DFT results

Nb (Im-3m) / DFT-PBE / elastic constant C44: 11.53 GPa / Poisson's ratio (Hill average): 0.437 / longitudinal speed of sound in a polycrystal: 4.842 km/s / transverse speed of sound in a polycrystal: 1.615 km/s / elastic Debye temperature: 208.0 K [observed: C44 28.7 GPa (bcc, 298 K), Poisson's ratio 0.397 (bcc), longitudinal speed of sound 4.92 km/s (polycrystal, 293 K), transverse speed of sound 2100 m/s, or 2.1 km/s (bcc), Debye temperature 268 K (from elastic constants, derived from measured elastic constants by VRH averaging)]
tetragonal ordered In0.5Al0.5P (P-4m2, no. 115) / hybrid DFT (HSE06) / theoretical smallest direct gap: 2.409 eV [observed: In0.5Al0.5P (zincblende random alloy, F-43m): smallest direct gap 2.6 eV (film, low-temperature optical absorption)]
NbVB (P3m1) / SCAN / energy of formation: -0.2 eV per atom
GeHf3O8 (Cmcm) / HSE06@PBE / theoretical band gap: 4.0 eV
orthorhombic Mg1 O16 Sb2 Ti5 (Cmmm, no. 65) / r2SCAN with independent particles and HSE06's gap / electronic permittivity by independent particles: 4.97 / Abbe number: 19.7 / spread of the onset of absorption between polarisations: 0.05 eV / limiting solar efficiency of a film 500 nm thick: 0.1 % / absorption coefficient at 589 nm: 0.00 per μm
cubic lanthanum palladium hydride LaPd3H4 (Pm-3m, no. 221) / DFT (r2SCAN) / volume: 11 Å³ per atom
cubic TaC / DFT-PBE / volume: 11 Å³ per atom [observed: volume 11.04 Å³/atom (diffraction)]
rhombohedral ordered Hf0.25Zr0.75Fe2 (R3m, no. 160) / DFT (r2SCAN) / volume: 15 Å³ per atom
orthorhombic lutetium indium gallium oxide LuInGa2O6 (Ibca, no. 73) / DFT (r2SCAN) / density: 7.48 g/cm³ / energy above competing phases: 35 meV/atom / cohesive energy: 5.41 eV/atom
orthorhombic Cd1 O3 Po1 (Pnma, no. 62) / r2SCAN+rVV10 / net moment: 0.0 μB per atom
CaFe4As2 (P42/mnm) / DFT (r2SCAN) / energy of formation: -0.3 eV per atom
MgCdS2 (P3m1), +1.5% uniaxial strain along [0001] / DFT-PBEsol / lattice constant a: 4.057 Å / lattice constant c: 6.677 Å / density: 3.505 g/cm³ / mean distance to the nearest neighbour: 2.475 Å / shortest distance from Mg to its first shell of neighbours: 2.461 Å / longest distance from Mg to its first shell of neighbours: 2.462 Å
Ca3PCl3 perovskite, -1.5% (001) biaxial strain / PET-MAD-S 1.6+D3(BJ) (machine-learned potential) / energy relative to the unstrained cell: 4.304 meV/atom / mean in-plane stress, positive in tension: -1.873 GPa
orthorhombic lithium chromium fluoride Li4Cr3F12 (Pnnn, no. 48) / r2SCAN+U (remark: the magnetic order is undecided) / largest atomic moment: 3.11 μB / magnetisation: 0.57 T / lead of parallel spins over the best other order: 0.0 meV per magnetic atom
orthorhombic As1 H1 Mg1 (Ama2, no. 40) / hybrid DFT (HSE06) / theoretical least direct gap: 2.46 eV
beta-MnO2 (P4_2/mnm, no. 136) / r2SCAN+U / shear modulus: 119 GPa / Young's modulus: 308 GPa
orthorhombic B1 Cl1 Hf1 (Cmcm, no. 63) / r2SCAN+rVV10 / energy of formation: -1.3 eV per atom
CuPt-ordered In0.5Ga0.5Sb, (0001) in-plane biaxial strain of +2%, no out-of-plane cell relaxation / DFT (LDA) / lowest optical phonon at the zone centre (negative if imaginary): 37.18 cm⁻¹
HgSeO2F (P21/c) / r2SCAN+rVV10 / energy of formation: -1.0 eV per atom
orthorhombic thallium mercury sulfide Tl2HgS2 (Pbca, no. 61) / DFT (r2SCAN) / density: 7.11 g/cm³ / energy above competing phases: 13 meV/atom / cohesive energy: 2.46 eV/atom
tetragonal rubidium lithium manganese telluride RbLiMnTe2 (I-4m2, no. 119) / r2SCAN+rVV10 / net moment: 0.0 μB per atom
cubic intermetallic Li2IrIn (F-43m, no. 216) / DFT-PBEsol / net moment: 0.0 μB per atom
orthorhombic lanthanum germanide La3Ge (Cmcm, no. 63) / PBEsol with the coupling to phonons / Sommerfeld coefficient γ: 26.11 mJ/(mol K²)
B1 NaF, pressurized to 1.5 GPa / B3LYP / theoretical band gap: 8.9 eV [observed: NaF (Fm-3m) at ambient pressure: band gap 11.5 eV]
tetragonal tantalum cobalt arsenide Ta4CoAs (I422, no. 97), (101)-oriented surface, non-spin-polarized / DFT (r2SCAN) / surface energy: 2.7 J/m²
hexagonal NiSe / DFT-PBEsol / density: 7.770 g/cm³ / mean distance to the nearest neighbour: 2.463 Å / lattice constant a: 3.651 Å / lattice constant c: 5.098 Å / mean distance from the Se site to its 6 nearest neighbours: 2.463 Å [observed: density 7.2 g/cm³ (hexagonal, 298 K), a = 3.66, c = 5.33 Å (β, NiAs type)]
rhombohedral rubidium yttrium sulfide RbYS2 (R-3m, no. 166) / PBEsol on HSE06 bands+SOC / electron mobility at 300 K (mean over directions): 34.91 cm²/(V s) / electron mobility at 300 K (in the basal plane): 38.26 cm²/(V s) / electron mobility at 300 K (along c): 28.22 cm²/(V s) / electron mobility at 300 K (in the strained plane, on average): 38.26 cm²/(V s) / electron mobility at 300 K (normal to the strained plane): 28.22 cm²/(V s)
trigonal ordered ZnS0.5Se0.5 (P3m1, no. 156) / Stillinger-Weber (force field) / volume: 21 Å³ per atom
beta-CuSe / r2SCAN+rVV10 / width of the clear window above the lowest plasmon: 0.00 eV / width of the hyperbolic range of photon energy: 0.52 eV / chroma C*: 13 / lightness L*: 63 / redness a*: -11 / yellowness b*: 7
DyB3O6 (C2) / DFT (r2SCAN) / volume: 12 Å³ per atom
tetragonal titanium aluminum nitride TiAlN2 (P-4m2, no. 115) / MACE-MPA-0 (machine-learned potential) / energy of formation: -1.3 eV per atom
hexagonal MoP / AM05 / density of states within about 0.2 eV of the Fermi level: 0.379 states/eV per atom / mean Fermi velocity: 6.374 10⁵ m/s / Drude plasma energy (mean over directions): 5.598 eV / Drude plasma energy (in the basal plane): 5.291 eV / Drude plasma energy (along c): 6.166 eV / resistivity times mean free path, ρλ (mean over directions): 11.00 10⁻¹⁶ Ω m²